{"compound": "Mg6TiO8", "space_group": "Fm-3m", "system": "N on O's site, site 24e at 0.23 0 0", "method": "r2SCAN with HSE06 band edges", "emission width at 300 K (electron capture at charge 0) [eV]": 0.72}
{"compound": "AlBa2LiS4", "space_group": "P2_1/m", "method": "r2SCAN+rVV10", "elastic constant (C44) [GPa]": 26.0, "elastic constant (C55) [GPa]": 36.5, "elastic constant (C66) [GPa]": 12.7, "elastic constant (C15) [GPa]": -10.7, "elastic constant (C25) [GPa]": 1.9, "elastic constant (C35) [GPa]": 6.2}
{"compound": "Cu4Cs4Te3Se", "space_group": "Cm", "system": "ε = -4.5% along [100], all other strain components zero", "method": "HSE06 hybrid DFT", "calculated band gap [eV]": 2.48}
{"compound": "TaLi3O4", "space_group": "C2/m", "method": "r2SCAN meta-GGA", "elastic constant (C44) [GPa]": 86.0, "elastic constant (C55) [GPa]": 68.8, "elastic constant (C66) [GPa]": 18.5, "elastic constant (C15) [GPa]": 27.1, "elastic constant (C25) [GPa]": 23.5, "elastic constant (C35) [GPa]": 6.6}
{"compound": "TbPO4", "space_group": "I4_1/amd", "method": "r2SCAN meta-GGA", "distance to the next valence band [eV]": 0.04}
{"compound": "AcPb2NaSe4", "space_group": "I4/mmm", "method": "r2SCAN meta-GGA", "r2SCAN gap without the coupling [eV]": 1.12}
{"compound": "In2CuAgAu2", "space_group": "P-4m2", "method": "r2SCAN meta-GGA", "lowest optical phonon at the zone centre (negative if imaginary) [cm⁻¹]": 49.14}
{"compound": "NbZrHfTe6", "space_group": "P3m1", "system": "(0001) biaxial strain, ε = +0.8%", "method": "rVV10", "volume [Å³ per atom]": 30.3}
{"compound": "Ti5CaSr2Ba2O15", "space_group": "Pm", "method": "r2SCAN meta-GGA", "mean electron mass [electron masses]": 0.75}
{"compound": "InPd5Mg2Si2", "space_group": "P4/mbm", "method": "r2SCAN meta-GGA", "mean Bader charge (Mg) [e]": 1.63, "mean Bader charge (Pd) [e]": -0.94, "mean Bader charge (In) [e]": 0.52, "mean Bader charge (Si) [e]": 0.45}
{"compound": "layered perovskite Ti2La2O7", "space_group": "P2_1", "system": "holmium incorporated on the lanthanum sublattice, Wyckoff 2a (0.28, 0.1, 0.61), at the chemical potential limit that most favors the defect", "method": "r2SCAN with HSE06 band edges", "remark": "further charges may be stable", "formation energy with Fermi level at valence band top (charge 0) [eV]": 0.30, "formation energy with Fermi level at valence band top (charge -2) [eV]": 9.49}
{"compound": "InSb2S4Cl", "space_group": "C2/m", "system": "manganese incorporated on the indium sublattice", "method": "r2SCAN+rVV10 with HSE06 band edges", "transition level above valence band (+1/0) [eV]": 0.63, "transition level below conduction band (+1/0) [eV]": 1.56, "transition level above valence band (0/-1) [eV]": 0.93, "transition level below conduction band (0/-1) [eV]": 1.27}
{"compound": "1T-VSe2", "method": "r2SCAN+rVV10", "remark": "the magnetic order is undecided", "largest atomic moment [μB]": 1.23, "magnetisation [T]": 0.20, "size of the spin polarisation at Fermi level [%]": 83, "lead of parallel spins over the best other order [meV per magnetic atom]": 3}
{"compound": "HgCdSe2", "space_group": "Cm", "system": "(001) biaxial strain, ε = +0.75%", "method": "r2SCAN meta-GGA", "longest distance from Cd to its first shell of neighbours [Å]": 2.668, "strain normal to the (001) plane [%]": -0.945}
{"compound": "Fe2GaV", "space_group": "P4/mmm", "method": "r2SCAN-L", "volume [Å³ per atom]": 11.5}
{"compound": "BeZnSi2N4", "space_group": "I-4", "system": "vacant zinc site, at the defect's most favorable μ limit", "method": "r2SCAN with HSE06 band edges", "formation energy with Fermi level in mid gap [eV]": 3.91}
{"compound": "In2BaSe4", "space_group": "Fddd", "system": "magnesium incorporated on the indium sublattice, Wyck. 32h, x/a = 0.09, y/b = 0.3, z/c = 0.25, allowed chemical potentials that minimize the defect's E_f", "method": "r2SCAN+rVV10 with HSE06 band edges", "remark": "further charges may be stable", "formation energy with Fermi level at valence band top (charge 0) [eV]": 1.08, "formation energy with Fermi level at valence band top (charge -1) [eV]": 1.63}
{"compound": "V2MnRaK2O8", "space_group": "P-3m1", "method": "r2SCAN+U", "effective density of valence states at 300 K [per cm³]": 2e+21, "distance to the next valence band of its spin [eV]": 0.00, "distance to the valence top of the other spin [eV]": 1.09}
{"compound": "C18H22CuN4O6", "space_group": "P-1", "method": "r2SCAN+rVV10", "field gradient Vzz (Cu) [×10²¹ V/m²]": -4.04, "field gradient's asymmetry (Cu)": 0.61, "quadrupole coupling size (Cu) [MHz]": 21.5, "highest NQR line (Cu) [MHz]": 11.4}
{"compound": "Sc5Pb3", "space_group": "P63/mcm", "method": "PET-OMat (a learned potential that was trained on PBE), at its own relaxed structure and not DFT's", "energy of formation [eV per atom]": -0.47, "expt.": "formation enthalpy -490.4 kJ/mol (high-temperature direct synthesis calorimetry)"}
{"compound": "L12 AuPd3", "space_group": "Pm-3m", "system": "(100)-oriented surface", "method": "RPBE", "surface energy [J/m²]": 1.18}
{"compound": "Bi3AsTe3", "space_group": "P2_1/m", "method": "r2SCAN+rVV10", "mean electron mass [electron masses]": 0.17}
{"compound": "Cu3Ba2NaS5", "space_group": "C2/m", "method": "r2SCAN meta-GGA", "cohesive energy [eV per atom]": 4.07}
{"compound": "Co2P2O7", "space_group": "P21/c", "method": "r2SCAN+U", "Curie Weiss temperature [K]": -8.7}